Computed values

crystal  space group  case  theory  remark  result  experiment
marcasite iron ditelluride  Pnnm  -  r2SCAN  -  zz component of the Fe electric-field-gradient tensor in its principal axis system -2.43 ×10²¹ V/m²; electric field gradient asymmetry η at the iron nucleus 0.53; zz component of the Te electric-field-gradient tensor in its principal axis system 34.3 ×10²¹ V/m²; electric field gradient asymmetry η at the tellurium nucleus 0.39  field gradient asymmetry = 0.2 (for Fe, give or take 0.1, at 4.2 K, by Mössbauer spectroscopy in a field, on a polycrystal)
Ag2Br8TeTl  P2/m  -  r2SCAN+rVV10  -  Tl 6s PDOS at EF (states/eV/Tl atom) 0.54; Tl 6p PDOS at EF (states/eV/Tl atom) 0.020; Ag 4d PDOS at EF (states/eV/Ag atom) 0.067; Te 5s PDOS at EF (states/eV/Te atom) 0.006; Te 5p PDOS at EF (states/eV/Te atom) 0.022; Br 4p PDOS at EF (states/eV/Br atom) 0.13  -
Co8RhS8  Fm-3m  -  r2SCAN  -  E_f -0.5 eV per atom  -
AgCdCuSe4Si  I-4  free carriers (electrons)  HSE06 + SOC  -  Seebeck coefficient S at T = 300 K and doping concentration 1e+18 cm⁻³ -242 uV/K; Seebeck coefficient S at T = 300 K and doping concentration 1e+19 cm⁻³ -88 uV/K; Seebeck coefficient S at T = 300 K and doping concentration 1e+20 cm⁻³ -24 uV/K  -
CaFeO6Te  P-31c  -  r2SCAN+U  -  2p orbital population per O atom (occupied states) 5.0; O 2p-band center vs. VBM (occupied states) -2.88 eV  -
Cd4Mg2SSe4Te  C2/m  (001) biaxial strain, ε = -0.75%  HSE06  -  calculated minimum direct band gap 0.446 eV; strain-induced change in total energy 0.959 meV per atom; average in-plane stress (tensile positive) -0.915 GPa  -
3R-tungsten diselenide  -  valence-band holes  HSE06 + SOC  -  Seebeck coefficient S at T = 600 K and doping concentration 1e+18 cm⁻³ 614 uV/K; Seebeck coefficient S at T = 600 K and doping concentration 1e+19 cm⁻³ 416 uV/K; Seebeck coefficient S at T = 600 K and doping concentration 1e+20 cm⁻³ 226 uV/K; Seebeck coefficient S at T = 600 K and doping concentration 1e+21 cm⁻³ 64 uV/K  -
Ba3Zn2In3  Cmcm  -  r2SCAN  -  spectral position of the reflectivity minimum 660 nm; minimum reflectance of the dip 49 %  -
Bi2MnRuO8  Cmmm  99Ru Mössbauer spectrum  r2SCAN  -  Ru isomer shift relative to Ru metal -0.18 mm/s; eQV_zz(Ru) -0.35 mm/s; zz component of the Ru electric-field-gradient tensor in its principal axis system -4.50 ×10²¹ V/m²; electric field gradient asymmetry η at the ruthenium nucleus 0.91  -
B2GeIr5Mn2  P4/mbm  -  r2SCAN  -  4p orbital population per Ge atom (occupied states) 2.9; centre of gravity of the occupied Ge 4p states with respect to the Fermi energy -5.66 eV; 2p orbital population per B atom (occupied states) 2.6; centre of gravity of the occupied B 2p states with respect to the Fermi energy -5.94 eV  -
K2O4PbSr  P2/m  -  r2SCAN  -  me* at 11° from a 0.35 m₀; electron effective mass along the b axis 0.38 m₀; effective electron mass at 11° to the ab-plane normal 0.49 m₀  -
Mg3Ag3Au2  Pmmm  -  r2SCAN  -  intraband plasma frequency 7.72 eV; rms Fermi velocity ⟨v_F²⟩^(1/2) 12.1 ×10⁵ m/s; ρ0λ product 10.2 ×10⁻¹⁶ Ω m²; minimum plasma frequency 7.60 eV; maximum plasma frequency 7.84 eV; resistivity × MFP along the best axis 9.94 ×10⁻¹⁶ Ω m²  -
(102) SiZnZr4 surface  P4/mcc  -  r2SCAN  -  specific surface energy 2.0 J m-2  -
SrBiO2(NO3)  Cm  -  r2SCAN  signs depend on the cell's orientation  piezoelectric constant e31 -0.01 C/m2; piezoelectric constant e32 0.11 C/m2; piezoelectric constant e33 0.19 C/m2; piezoelectric constant e35 0.02 C/m2  -
O6PbSnSr2  P21/c  neutral missing Sn atom (V(Sn)), periodic cell with 40 atoms  r2SCAN  -  net spin magnetization integrated over the cell 4 μB; maximum atom-resolved spin moment 0.649 μB  -
CuF12Rb4Zn3  I4/mmm  -  r2SCAN+U  -  magnetic moment on the copper atom 0.81 μB  -
CuGa4Ti5  P4/mmm  -  r2SCAN  -  bulk modulus B 128 GPa  -
L12 InPt3  Pm-3m  -  vdW-DF3-opt1  without LO-TO splitting  highest optical phonon frequency at Γ 181 cm-1  -
Hf2Rh3Sc  P4/mmm  -  r2SCAN  -  magnitude of CQ(Hf) 108 MHz; highest Hf NQR frequency 23.1 MHz  -
TbNiGa4  Cmcm  -  r2SCAN  -  C44 44.2 GPa; C55 71.3 GPa; C66 51.9 GPa  -
Ba3Li2O6Ta  P-3m1  -  r2SCAN  -  5p orbital population per Ba atom (occupied states) 5.9; centre of gravity of the occupied Ba 5p states with respect to the Fermi energy -13.67 eV; 5d orbital population per Ta atom (occupied states) 2.3; centre of gravity of the occupied Ta 5d states with respect to the Fermi energy -5.70 eV; 2p orbital population per O atom (occupied states) 5.2; centre of gravity of the occupied O 2p states with respect to the Fermi energy -4.27 eV  -
Ba6Bi2PS  P21/c  -  r2SCAN+rVV10  -  E_f -1.4 eV per atom  -
C5NbSi3W  P3m1  neutral interstitial Cu atom (Cu(i)), periodic cell with 40 atoms  r2SCAN  doubtful: the cells may differ in a second way, such as a distortion that only some of them made, so their differences needn't come from the stated change  density of states within about 0.4 eV of the Fermi energy 0.201 states/eV per atom  -
CeGdZn2As2O2  P4mm  -  r2SCAN  -  4p orbital population per As atom (occupied states) 4.4; As 4p-band center vs. VBM (occupied states) -3.48 eV; 2p orbital population per O atom (occupied states) 4.7; O 2p-band center vs. VBM (occupied states) -4.95 eV  -